Simulation summary

## Hf2Ru3Ga2 in C2/m
r²SCAN results
color coordinate L*: 75
redness (a*): -1
b* (CIELAB color): 1
C*ab: 1

## HfTi2AuC in P4/mmm
r²SCAN results
mean interband ε″ (800–2500 nm): 18

## half-Heusler TaFeSb
r2SCAN + SOC results
remark: The undoped crystal's own electrons and holes change the coefficient by 10 μV/K or more up to 10¹⁸ per cm³ at 900 K, and the second set's often at heavier doping and lower temperature too. Those values hang on the gap, and on giving electrons and holes the same relaxation time. HSE06 gives these bands a gap of 1.57 eV
carrier concentration n = p in the undoped material at 600 K: 6.8e+15 per cm³
carrier concentration n = p in the undoped material at 900 K: 4.3e+17 per cm³

## Ga3AsTe3 in Pmn21
r2SCAN+rVV10 results
modulus of elasticity in shear: 25.6 GPa
elastic modulus: 63.5 GPa
Poisson's ratio: 0.24
calculated density: 5.56 g/cm³
bulk modulus: 40.5 GPa
universal anisotropy index A^U: 0.85

## Hf3IrAl3Ge2 in P-62m, #189
r²SCAN results
μ_0M_s: 0.054 T
spin polarisation P(EF): 6 %

## Ba3RuO6 in P2_1/c, #14
r²SCAN results
remark: has imaginary modes
minimum phonon frequency (negative if imaginary): -33 cm-1

## PbHg2CdF8 in I-4m2, #119
r²SCAN results
dNN(Cd–F): 2.36 Å
dNN(Hg–F): 2.42 Å
dNN(Pb–F): 2.49 Å

## film of orthorhombic VB(010) on rhombohedral Bi2Se3(0001)
r2SCAN+rVV10 results
remark: this method failed a lab check: work of separation
ideal work of separation (W_sep): 2.46 J/m²

## scandium aluminate in P2_1/m, #11, -1.5% biaxial strain parallel to (100)
SCAN0 results
theoretical band-gap energy: 7.9 eV

## cubic scandium(III) oxide, at the r²SCAN equilibrium geometry
r2SCANh results
theoretical band-gap energy: 5.4 eV
experiment: band gap 6.0 eV (cubic)

## titanium in R-3m, #166
r²SCAN results
Ti 3d contribution to N(EF) in states per eV per Ti atom: 0.93

## Li4Mg2ZnCdAs4 in I-42m, #121
LDA (VWN) results
remark: doubtful: it includes the strain energy of another functional's geometry
mixing energy relative to Li2MgZnAs2 and Li2MgCdAs2 in the P-4m2 structure: -0.875 meV per atom

## a-SiO2-SrO-CaO (33 mol% SrO and 8 mol% CaO, balance SiO2)
r2SCAN+rVV10 results
remark: a learned potential made the glass; this method failed its lab check; its conductivities tend to be low
Allen-Feldman thermal conductivity at 100 K: 0.375 W/(m K)
Allen-Feldman thermal conductivity at 150 K: 0.479 W/(m K)
Allen-Feldman thermal conductivity at 200 K: 0.548 W/(m K)
Allen-Feldman thermal conductivity at 250 K: 0.596 W/(m K)
Allen-Feldman thermal conductivity at 400 K: 0.681 W/(m K)
Allen-Feldman thermal conductivity at 500 K: 0.712 W/(m K)

## a-Si0.3333O0.6667, beryllium substitutional on silicon (Be(Si)), site-to-site average
HSE06 results
remark: this method missed its lab check; a learned potential made the glass; HSE06 spreads holes too much in silica
ε_vert(-1→0) − E_VBM: 1.09 eV
-1 → 0 charge transition level below the conduction band bottom, atoms fixed in the relaxed structure of charge state -1: 6.40 eV
ε_vert(-1→-2) − E_VBM: 5.81 eV
-1 → -2 charge transition level below the conduction band bottom, atoms fixed in the relaxed structure of charge state -1: 1.68 eV
ε_vert(-2→-1) − E_VBM: 2.71 eV
-2 → -1 charge transition level below the conduction band bottom, atoms fixed in the relaxed structure of charge state -2: 4.78 eV

## yttrium carbodiimide in C2/m, #12, oxygen substitutional on nitrogen (O(N)), 4i Wyckoff site with reduced coordinates (0.01, 0, 0.24)
r2SCAN with HSE06 band edges results
ZPL position for hole capture by a center of charge -1: 2.72 eV

## Mg4Nb2O9 in P-3c1
HSE06 results
ΔHf: -2.9 eV atom⁻¹
experiment: formation enthalpy -4424 kJ/mol (powder, DSC heat of reaction of MgO with Nb2O5)